Calculated properties

Calculations on CsEuHgSe3 in Cmcm with r2SCAN+rVV10 yield an average volume per atom of 31.9 A^3/atom. With PET-MAD-S 1.6 (machine-learned potential), we obtain for trigonal Al$_6$GaN$_8$Sc in P3m1 an average volume per atom of 11.0 A^3/atom. With HSE06, we obtain for Ag4Cu3 in I4/mmm an average volume per atom of 15.3 A^3/atom. When As2Ba2Zn (Ibam) is measured, the volume is 30.14 Å³/atom (200 K, diffraction). With GGA-PBEsol, we obtain for orthorhombic As$_2$Ba$_2$Zn in Ibam an average volume per atom of 29.6 A^3/atom. With r²SCAN, we obtain for monoclinic BiMg$_8$Sn$_2$ in C2/m an average volume per atom of 23.7 A^3/atom. With r²SCAN, we obtain for tetragonal Cu$_2$NbPd$_9$ in P4/mmm an average volume per atom of 14.6 A^3/atom. Calculations on Ba2Np2O7 in Imma with r²SCAN yield an average volume per atom of 17.1 A^3/atom. With r²SCAN, we obtain for orthorhombic Ag$_2$Al$_9$La$_3$ in Immm an average volume per atom of 21.1 A^3/atom. In experiments on unstrained WS2 (P63/mmc), the volume is 17.68 Å³/atom (diffraction). Calculations on 2H-WS2 in P63/mmc (+2.25% uniaxial strain along [11-20]) with r2SCAN+rVV10 yield an average volume per atom of 18.3 A^3/atom. With r²SCAN, we obtain for monoclinic CuInSSe in C2 (P1 atomic arrangement with 50% mixed pairs) an average volume per atom of 22.9 A^3/atom. Calculations on Fe3Mn2PdNi6 in Pmm2 with HSE12s (remark: doubtful: the cell isn't fully relaxed) yield an average volume per atom of 13.9 A^3/atom. Calculations on tetragonal Ag$_3$PdSc$_4$ in P4/mmm with r²SCAN yield an average volume per atom of 19.4 A^3/atom. Measurements on Ag2ZnSiO4 (Pc) find a volume of 12.98 Å³/atom (diffraction). Calculations on Ag2ZnSiO4 in C2/m with r²SCAN yield an average volume per atom of 11.4 A^3/atom. Calculations on tetragonal MoNi$_2$Zn in P4/mmm with r²SCAN yield an average volume per atom of 12.2 A^3/atom. In the lab, O8Te3Zr (Ia-3) shows a volume of 15.06 Å³/atom (293 K, diffraction). Calculations on cubic O$_8$Te$_3$Zr in Ia$\bar{3}$ with HSEsol yield an average volume per atom of 14.9 A^3/atom. With r²SCAN, we obtain for HfWB2 in Amm2 an average volume per atom of 11.4 A^3/atom. Calculations on strontium pyroantimonate weberite with MACE-MPA-0 (machine-learned potential) yield an average volume per atom of 14.1 A^3/atom. With r²SCAN, we obtain for monoclinic NbO$_6$Sr$_3$ in P2$_1$/c an average volume per atom of 15.2 A^3/atom. Calculations on rhombohedral S$_8$TiZr$_3$ in R$\bar{3}$m (at 2 gigapascals) with r2SCAN+D3(BJ) yield an average volume per atom of 21.3 A^3/atom. With r2SCAN+rVV10, we obtain for triclinic CuP$_2$Se$_6$V in P1 an average volume per atom of 22.7 A^3/atom. Calculations on SrFeCr2O8 in P-3m1 (+2% uniaxial strain along [11-20]) with r²SCAN yield an average volume per atom of 14.3 A^3/atom. With r2SCAN+rVV10, we obtain for triclinic C$_{12}$H$_{12}$ClNO$_3$ in P$\bar{1}$ an average volume per atom of 9.6 A^3/atom. Calculations on orthorhombic Al$_3$Zn$_3$Zr$_2$ in Pmmm with SevenNet-l3i5 (machine-learned potential) yield an average volume per atom of 16.9 A^3/atom. Calculations on monoclinic AgAu$_3$Ni$_2$Pd$_4$ in C2/m with r2SCAN+rVV10 yield an average volume per atom of 14.9 A^3/atom. Measurements on Ba2S6Th (P42/nmc) find a volume of 26.68 Å³/atom (100 K, diffraction). With r2SCAN+rVV10, we obtain for tetragonal Ba$_2$S$_6$Th in P4$_2$/nmc an average volume per atom of 26.9 A^3/atom. Calculations on tetragonal Al$_6$CoCuPt$_4$ in I4/mmm ((001) biaxial strain, ε = -1%) with GGA-PBEsol yield an average volume per atom of 13.5 A^3/atom. With PET-OMat-S (machine-learned potential), we obtain for rhombohedral MgS$_2$ in R$\bar{3}$m an average volume per atom of 20.9 A^3/atom. Calculations on orthorhombic MgS$_4$Y$_2$ in Pnma with r²SCAN yield an average volume per atom of 24.7 A^3/atom. Measurements on CaNb2O6 (Pbcn) find a volume of 12.41 Å³/atom (diffraction). With revTPSS, we obtain for orthorhombic calcium metaniobate in Pbcn an average volume per atom of 12.6 A^3/atom. Calculations on monoclinic Ag$_2$Cl$_5$Mg in C2/m with r2SCAN+rVV10 yield an average volume per atom of 23.2 A^3/atom. With r2SCAN+rVV10, we obtain for monoclinic Bi$_3$SbSr$_6$ in P2$_1$/c an average volume per atom of 42.5 A^3/atom. Calculations on orthorhombic Ca$_2$NpS$_4$ in Pbam with r²SCAN yield an average volume per atom of 24.4 A^3/atom.